With hybrid DFT (HSE06), we obtain for cubic KTaO3 a computed minimum direct band gap of 4.150 eV. Experimentally, KTaO3 (Pm-3m) has a smallest direct gap of 4.15 eV (295 K, spectroscopic ellipsometry). Calculations on Rb2CeBr6 (space group Fm-3m, #225) with r²SCAN+rVV10 yield a volume of 35.3 Å^3/atom.